Computed values

Crystal & Space group & Case & Functional & Remark & Result & experiment \\
\hline
ordered Mg0.2Cd0.8Te & R3m, No. 160 & - & r²SCAN+rVV10 & - & hole mass (in the ab plane) 0.63 m_e; hole mass (along c) 4.3 m_e & - \\
MnGe2O6 & P4_2/mnm, No. 136 & - & r²SCAN+U+rVV10 & - & density 5.91 g/cm³; energy above competing phases 0 meV/atom & - \\
intermetallic YZn & Pnma, No. 62 & - & r2SCAN & - & energy of formation -0.36 eV/atom & YZn (Pm-3m): formation enthalpy = -89.79 kJ/mol (powder, 298 K, zinc vapour pressure by dew point) \\
Ta8MnFeP2 (tantalum manganese iron phosphide) & P422, No. 89 & 1 + 1 superlattice & MACE-MPA-0 (machine-learned potential) & - & shear modulus (Hill average) 97.86 GPa; Young's modulus (Hill average) 261.8 GPa; highest zone-centre vibration of the computed cell 276.1 cm⁻¹; Poisson's ratio (Hill average) 0.338; longitudinal speed of sound in a polycrystal 5.299 km/s; transverse speed of sound in a polycrystal 2.623 km/s & - \\
CsNaMg2Sb2 & P4mm & - & r²SCAN+rVV10 & - & field gradient Vzz (Cs) -3.42 ×10²¹ V/m²; field gradient's asymmetry (Cs) 0.00; quadrupole coupling size (Cs) 0.284 MHz; highest NQR line (Cs) 0.061 MHz; field gradient Vzz (Na) 1.15 ×10²¹ V/m²; field gradient's asymmetry (Na) 0.00 & - \\
Na6IF12 & R-3, No. 148 & - & r2SCAN & - & field gradient Vzz (Na) -1.54 ×10²¹ V/m²; field gradient's asymmetry (Na) 0.51; quadrupole coupling size (Na) 3.88 MHz; highest NQR line (Na) 2.02 MHz; field gradient Vzz (I) -0.14 ×10²¹ V/m²; field gradient's asymmetry (I) 0.00 & - \\
intermetallic Mg2PdAu4Zn & P4/mmm, No. 123 & - & r2SCAN & - & colour CIELAB (L*) 85; colour CIELAB (a*) 2; colour CIELAB (b*) 2; colour CIELAB (C*) 3 & - \\
(La2O3)0.13(B2O3)0.24(SiO2)0.1(MgO)0.53 glass & - & - & r²SCAN+rVV10 & a learned potential made the glass & harmonic heat capacity (500 K) 0.756 J/(g K); harmonic heat capacity (600 K) 0.796 J/(g K) & - \\
AlGa3GeO8 & Cm & - & PBEsol & - & lowest optical phonon at the zone centre (negative if imaginary) 108.8 cm⁻¹; mean electronic relative permittivity 3.788; long-wavelength refractive index (mean over directions) 1.946 & - \\
Ni9InSi2 (nickel indium silicide) & P4/mmm, No. 123 & - & r2SCAN & - & plasma frequency 2.38 eV; rms Fermi velocity 1.89 ×10⁵ m/s; resistivity times mean free path 20.4 ×10⁻¹⁶ Ω m²; lowest plasma frequency 1.89 eV; highest plasma frequency 2.59 eV; resistivity times mean free path along best axis 17.3 ×10⁻¹⁶ Ω m² & - \\
uranium digermanide & Cmmm, No. 65 & - & PBEsol & - & density of states within about 0.2 eV of the Fermi level 1.677 states/eV per atom; spin polarisation near the Fermi level 55.22 %; largest spin moment on one atom 1.363 μB & ordered moment = 1.4 μB (orthorhombic, for U, quoted from earlier experiment) \\
SrCu2GeSe4 & Ama2 & - & r²SCAN + SOC & The undoped crystal's own electrons and holes change the coefficient by 10 μV/K or more up to 10¹⁹ per cm³ at 900 K, and the second set's often at heavier doping and lower temperature too. Those values hang on the gap, and on giving electrons and holes the same relaxation time. r2SCAN usually makes a gap too narrow. HSE06 gives these bands a gap of 1.70 eV & undoped conductivity over relaxation time (600 K) 0.0011 ×10¹⁸ per Ω m s; undoped conductivity over relaxation time (900 K) 0.038 ×10¹⁸ per Ω m s & - \\
Mg7In6 & R-3m & - & r2SCAN & - & colour CIELAB (L*) 95; colour CIELAB (a*) 0.00; colour CIELAB (b*) 0.00; colour CIELAB (C*) 0.00 & - \\
BaPd2As2 (barium palladium arsenide) & P4/mmm, No. 123 & - & r²SCAN+rVV10 & - & spin polarisation of the current, negative for the minority spin 0.00 %; root-mean-square Fermi velocity 7.28 10⁵ m/s; lowest plasma frequency of any direction 3.03 eV; resistivity times mean free path 21.8 10⁻¹⁶ Ω m²; resistivity times mean free path, along the best axis 18.0 10⁻¹⁶ Ω m²; resistivity times mean free path, along the worst axis 37.1 10⁻¹⁶ Ω m² & - \\
Ag2MgGeTe4 & I-42m, No. 121 & (101) facet & r²SCAN+rVV10 & - & surface energy 0.41 J/m2 & - \\
intermetallic Hf2NiAl3 & R-3m, No. 166 & - & r2SCAN & - & density 8.53 g/cm³; energy above competing phases 11 meV/atom; cohesive energy 5.28 eV/atom; states at Fermi level 0.32 per eV per atom & - \\
fibrous red phosphorus & P-1, No. 2 & (-221) facet, outermost layer P (out of 6 P), subsurface 3 P (out of 7 P), 4 P, 4 P (out of 7 P), 5 P (out of 6 P) and 8 P & r²SCAN+rVV10 & - & calculated gap at face 1.82 eV & - \\
Nb2CBi2 & R-3m, No. 166 & - & r2SCAN & with spin-orbit coupling & energy above competing phases 56 meV/atom & - \\
Na2CaNpBr8 (sodium calcium neptunium bromide) & P2/m, No. 10 & - & HSE06 & - & calculated least direct gap 2.35 eV & - \\
ordered MnI0.5Br1.5 & P-3m1, No. 164 & - & r²SCAN+U+rVV10 & - & mean Bader basin volume (Mn) 12.5 Å³; mean Bader basin volume (I) 43.0 Å³; mean Bader basin volume (Br) 35.0 Å³ & - \\
AgCuZnGeS4 & I-4, No. 82 & - & HSE06 & - & volume 20.3 Å³/atom & - \\
β-beryllium nitride & - & - & AFQMC & - & cohesive energy 5.245 eV/atom & - \\
intermetallic Sc2FeAg & P4/mmm, No. 123 & neutral Ag self-interstitial, 32-atom cell & PBEsol & - & density of states within about 0.4 eV of the Fermi level 0.568 states/eV per atom & - \\
C14H13BrClN3O3 & P-1, No. 2 & - & r²SCAN + SOC & - & r2SCAN gap with the coupling 2.28 eV & - \\
tetragonal ammonium dihydrogen phosphate & - & - & r2SCAN & - & gap slope with pressure 141 meV/GPa; calculated gap slope with log volume -4.60 eV; calculated least direct gap slope with log volume -4.74 eV; hydrostatic bulk modulus 32.7 GPa & bulk modulus = 27.5 GPa (tetragonal, 298 K, Reuss value from single-crystal elastic constants) \\
Ag2SnTeS2 & Cmc2_1, No. 36 & mobile holes (h⁺) & r²SCAN + SOC & The undoped crystal's own electrons and holes change the coefficient by 10 μV/K or more up to 10¹⁸ per cm³ at 600 K and up to 10¹⁹ at 900 K, and the second set's often at heavier doping and lower temperature too. Those values, of which some even have their sign reversed, hang on the gap, and on giving electrons and holes the same relaxation time. r2SCAN usually makes a gap too narrow. HSE06 gives these bands a gap of 1.06 eV & Seebeck coefficient at 300 K (doping 1e+18 per cm³) 540 μV/K; Seebeck coefficient at 300 K (doping 1e+19 per cm³) 346 μV/K; Seebeck coefficient at 300 K (doping 1e+20 per cm³) 170 μV/K; Seebeck coefficient at 300 K (doping 1e+21 per cm³) 63 μV/K & - \\
anti-Th3P4-type Y4Sb3 & - & (110) facet, outermost layer a half-occupied layer of Y, subsurface Sb & r²SCAN+rVV10 & - & tensile surface stress averaged over directions 0.4 N/m & - \\
orthorhombic cesium lead bromide & - & on the r2SCAN+rVV10 structure & G0W0 and the Wannier-Mott model, for the lowest exciton, which may be dark or indirect & with the binding by the Wannier–Mott model & calculated optical gap 3.55 eV & - \\
Al0.5In0.5As/In0.6875Al0.3125As0.9375Sb0.0625 interface, strained to AlP0.4375Sb0.5625 (001) & - & - & HSE06 + SOC & - & electron barrier from the first layer into the second -0.288 eV; hole barrier from the first layer into the second -0.296 eV; calculated first layer's gap 1.45 eV; calculated second layer's gap 0.869 eV & - \\
intermetallic HfRhCuGa & F-43m, No. 216 & - & r2SCAN & - & reflectance (450 nm) 45 %; reflectance (550 nm) 34 %; reflectance (633 nm) 43 %; reflectance (650 nm) 45 % & - \\
Mg2Si2AsP3 & C2, No. 5 & substitutional Al impurity at the Mg site & r²SCAN with HSE06 band edges & - & transition level above valence band (+1/0) 1.89 eV; transition level below conduction band (+1/0) 0.05 eV & - \\
La2Y3Pd2 & C2/m & - & r2SCAN & - & elastic constant (C44) 25.4 GPa; elastic constant (C55) 18.2 GPa; elastic constant (C66) 19.9 GPa; elastic constant (C15) 1.9 GPa; elastic constant (C25) 0.0 GPa; elastic constant (C35) -3.8 GPa & - \\